N2SeTe2Y4 in C2/m, #12 / DFT (r2SCAN) / volume 24 Å³ per atom
ScIr2/SiGe(001) / r²SCAN with HSE06 band edges (remark: this method failed its lab check) / Schottky barrier Φn 0.49 eV / Schottky barrier Φp 0.54 eV
Ca11O24Re4 in I4_1, #80 / DFT (r2SCAN) / distance between the nearest rhenium and oxygen atoms 1.82 Å / distance between the nearest calcium and oxygen atoms 2.22 Å
Cl6CsRe in R-3m, #166 / DFT (r2SCAN) (remark: doubtful: the average over energy may be far from the value at the Fermi level itself, and can even change the other way) / D(E) averaged from about 0.2 eV below to about 0.2 eV above EF 0.474 states/eV per atom
La2YAg in I4/mmm / DFT (r2SCAN) / distance between the nearest yttrium and silver atoms 3.10 Å / distance between the nearest lanthanum and silver atoms 3.32 Å / minimum La–La interatomic distance 3.56 Å
MgIn9Ga2 in P4/mmm / DFT (r2SCAN) / average net Bader charge per Mg atom 1.42 e / average net Bader charge per In atom -0.13 e / average net Bader charge per Ga atom -0.12 e
CoLa4SbSn in Cmcm, #63 / DFT (r2SCAN) / Sb 5p projected DOS at the Fermi level (states/eV per Sb atom) 0.049
Sr2Au3Ga6 in P-62m / DFT (r2SCAN) / unscreened free-carrier plasma energy ħω_p 3.92 eV / minimum Drude plasma frequency over polarization directions 3.46 eV / lowest plasmon energy 12.46 eV / −ε1/ε2 at 633 nm 0.43 / solar absorptance αs (opaque) 35 % / luminous transmittance T_lum for a 10 nm thin film 28 %
Cl6KNiRh in P-31m, #162 / PBEsol+DMFT / largest lasting magnetic moment of any d shell in the paramagnetic regime 1.824 μB / maximum short-time (τ = 0) d-shell moment 1.869 μB
Au6GaZn3 in P2_1/m, #11 / DFT (r2SCAN) / Au 5d electron count per atom (filled states) 9.7 / EF-referenced center of mass of the occupied Au 5d partial DOS -4.89 eV / Zn 3d electron count per atom (filled states) 10 / EF-referenced center of mass of the occupied Zn 3d partial DOS -7.79 eV / Ga 4s electron count per atom (filled states) 1.4 / EF-referenced center of mass of the occupied Ga 4s partial DOS -6.77 eV
(110)-oriented AgAuTa surface in P4/nmm, #129, film 6.0 angstroms in thickness / EAM (force field) / surface energy σ 1.3 J/m²
Ag4Au4In3 in Immm, #71 / DFT (r2SCAN) / L* (CIELAB colour) 91 / CIELAB a* 3 / CIELAB b* (+ yellow, − blue) 6 / C* (CIELAB color) 7
Hf(TeO3)2 in P21/c / r²SCAN+rVV10 / volume 18 Å³ per atom
Br4CdCsRb in P2_1/m, #11 / r²SCAN+SOC / spin splitting of the valence band 0.00 meV / coefficient α of the SOC-induced valence-band spin splitting 0.00 eV Å / SOC-induced conduction-band spin splitting 0.00 meV / spin-splitting parameter α of the conduction band 0.00 eV Å
Ba4NiO12Re2 in R-3m, #166 / r²SCAN+U / m*_DOS (electrons) 5.7 m_e / effective density of states at the conduction band edge at 300 K 3.4e+20 cm^-3 / ΔE to next CB (same spin) 0.06 eV / separation between the spin-up and spin-down conduction band minima 0.02 eV / effective hole mass 3.1 m_e / density-of-states mass md* for holes 7.9 m_e
Cl2F4KRbTi in Cm, #8 / hybrid DFT (HSE06) / volume 21 Å³ per atom
Ba5Pb3 in I4/mcm, #140 / DFT (r2SCAN) / L* (CIELAB colour) 73 / CIELAB a* 2 / CIELAB b* (+ yellow, − blue) 3 / C* (CIELAB color) 4
B2C2Ca in I4/mcm, #140, neutral calcium monovacancy, μ_Ca at the Ca-rich limit / DFT (r2SCAN) / unrelaxed defect formation energy 5.88 eV
AlO3Y in Imma, #74, uniaxial strain ε = -1% along [100] / DFT-PBEsol / lowest optical-branch frequency at the BZ center (negative for an imaginary mode) 115.6 cm^-1 / mean electronic dielectric constant ε∞ 4.266 / direction-averaged n(0) 2.065; vs expt.: unstrained AlO3Y (Pnma): refractive index 1.95 (single crystal, at 370 nm, Ce-activated); unstrained AlO3Y (orthorhombic distorted perovskite (Pbnm), Pnma): electronic permittivity 3.677 (single crystal, along a, 300 K, spectroscopic ellipsometry)
ordered Cd0.5Zn0.5Se0.5S0.5 in P3m1, #156, hole transport / HSE06+SOC / peak relaxation-time-normalized power factor at 300 K 5.7 ×10¹⁰ W/(m K² s) / peak relaxation-time-normalized power factor at 600 K 20 ×10¹⁰ W/(m K² s) / peak relaxation-time-normalized power factor at 900 K 41 ×10¹⁰ W/(m K² s)
AgInMg5 in P4/mmm, #123 / DFT (r2SCAN) / ρλ product along the least favorable axis 12.1 ×10⁻¹⁶ Ω m²
CrRh3Zn2 in Cmmm, #65 / DFT (r2SCAN) / distance between the nearest chromium and rhodium atoms 2.57 Å / distance between the nearest rhodium and zinc atoms 2.58 Å
interface between Rh(001) and Ta-terminated tungsten carbide-structured TaN(0001) / r²SCAN+rVV10 (remark: this method failed its lab check) / work of separation W_sep 7.03 J/m² / adhesion work (no more than twice the surface energy of the metal) 6.15 J/m² / contact angle 0 °
C10H12N2O8S2 in P-1, #2, at 0.5 gigapascals / r²SCAN+D3(BJ) / calculated direct band gap 3.889 eV
Ga3Al2N5 in P21 / DFT (r2SCAN) / volumetric mass density 5.04 g/cm³ / ΔE vs. competing phases 3 meV atom⁻¹ / crystal binding energy relative to isolated atoms 5.01 eV per atom
ZnC in P63/mmc / r²SCAN+rVV10 / R at λ = 450 nm 40 % / R at λ = 550 nm 20 % / R at λ = 633 nm 48 % / R at λ = 650 nm 50 %
tetragonal Pd4S(001) on orthorhombic TiSi(110) / r²SCAN+rVV10 / work of separation W_sep 4.22 J/m² / shortest distance across the interface 2.28 Å / contact potential difference V_CPD 0.292 eV
AlO5SbSr in C2/c, #15 / DFT (r2SCAN) / incompressibility 127 GPa
Cl8CuGa2K in P-3, #147 / hybrid DFT (HSE06) / calculated minimum direct energy gap 3.64 eV / calculated band gap with SOC 3.60 eV
skutterudite IrAs3(110) on cubic InP(110) / r²SCAN+rVV10 / work of separation W_sep 1.62 J/m² / shortest distance across the interface 2.32 Å / interface dipole potential -0.137 eV
BaCuF7In in C2/c, #15 / r²SCAN+U / electric field gradient Vzz at Ba 2.86 ×10²¹ V/m² / EFG asymmetry parameter η at the Ba site 0.60 / magnitude of the Ba quadrupole coupling constant 16.3 MHz / frequency of the uppermost Ba NQR line 8.64 MHz / electric field gradient Vzz at Cu -17.7 ×10²¹ V/m² / EFG asymmetry parameter η at the Cu site 0.32
C11H18N4S3 in P2_1, #4 / hybrid DFT (HSE06) / calculated band gap 3.4 eV